Computed values

DFT-r2SCAN gives Ba3Ca2Au2 in C2/m (remark: metallic, and in good metals electrons carry most of the heat) a Pugh ratio (K/G) of 1.99, a compressional wave velocity of 2.34 km/s, a transverse wave speed c_T of 1.28 km/s, a mean acoustic wave velocity of 1.43 km/s, a Debye temperature of 124 K and a minimal lattice thermal conductivity (k_min) of 0.23 W/m·K.
r2SCAN+U+rVV10, by a search for non-collinear orders predicts that Mn2NF3 in F-43m has a total magnetic moment allowing for noncollinear order of 8.00 μB per formula unit.
DFT-PBEsol gives ZrTiSb2 in R-3m a C13 of 85.75 GPa, a C33 of 125.3 GPa, a C44 of 79.65 GPa, a direction-averaged Drude plasma frequency of 3.948 eV, a Drude plasma frequency for light polarized in the basal plane of 3.853 eV and a Drude plasma energy ħω_p along the c axis of 4.130 eV.
r2SCAN with HSE06 band edges predicts that a Te vacancy (V(Te)) in carlfriesite (CaTe3O8) (at (0.22, 0.09, 0.86), Wyckoff 8f) (remark: further charges may be stable) has a (-3/-4) defect level above the top of the valence band of 1.82 eV and a (-3/-4) defect level below the bottom of the conduction band of 1.87 eV.
DFT-r2SCAN predicts that tricopper silicide (Cu3Si) in Pm-3m has an EPC constant λ of 0.276 and a mean free path l_e of conduction electrons at 300 K of 15.76 nm.
DFT-PBEsol predicts that ZrTa2Nb3 in P4/mmm has a lowest optical phonon frequency at Γ (imaginary shown as negative) of 52.19 cm^-1.
LDA+U predicts that Be2Zn2TeS3 in Cm has a calculated minimum direct energy gap of 1.353 eV.
HSEsol predicts that Cu2CdSe4 in I41/a has a calculated E_gap of 0.00 eV.
In the lab, ReSeS (alloy, P-1) shows an optical gap of 1.39 eV (exciton peak in optical absorption). DFT-HSE06 gives ReSeS in C2/c a calculated direct gap E_g^dir of 1.88 eV.
r2SCAN with HSE06 band edges gives Nb on Zr's site in K2Zr(BO3)2 in R-3m a (0/-1) defect level above the top of the valence band of 4.62 eV.
DFT-r2SCAN gives Ti2RuPt in Cmcm a reflectivity for light of wavelength 450 nm of 54 %, a reflectivity for light of wavelength 550 nm of 52 %, a reflectivity for light of wavelength 633 nm of 54 % and a reflectivity for light of wavelength 650 nm of 55 %.
Experimentally, CaO (Fm-3m) has a shear modulus of 81 GPa (rock salt, 298 K, Hill average of single-crystal constants, ultrasonic pulse), a Young's modulus of 181 GPa (polycrystal, 273 K), a Poisson's ratio of 0.21 (lime), a C11 of 224 GPa (cubic) and a C12 of 60 GPa (lime, single crystal, 298 K). r2SCAN+D3 predicts that rock-salt CaO in Fm-3m has a polycrystalline shear modulus G of 84.6 GPa, a Young's modulus of a randomly oriented polycrystal of 206 GPa, an isotropic Poisson ratio ν of 0.216, a C11 of 244 GPa, a C12 of 59.0 GPa and a C13 of 59.0 GPa.
r2SCAN+U+rVV10 shifted to the HSE06 gap gives NaMnICl2 in P21/m a refractive index extrapolated to infinite wavelength of 1.72, a high-frequency dielectric constant of 2.96, an optical constant n at 589 nm of 1.76, a long-wavelength birefringence of 0.071, a refractive-index anisotropy at 589 nm of 0.083 and an Abbe value of 28.
DFT-r2SCAN predicts that Sn2GeAsP2 in Fmm2 has a density of states at the Fermi energy of 0.25 per eV per atom.
In experiments on Cu2ZnSnS4 (I-4), the volume is 20.02 Å³/atom (293 K, diffraction). r2SCANh predicts that stannite copper zinc tin sulphide has an atomic volume of 19.8 A^3/atom.
r2SCAN and r2SCAN+rVV10 predicts that ordered CdTe0.5S0.5 in I-42d (remark: signs depend on the cell's orientation) has a r41 Pockels coefficient of 4.13 pm/V and a r63 Pockels coefficient of 4.07 pm/V.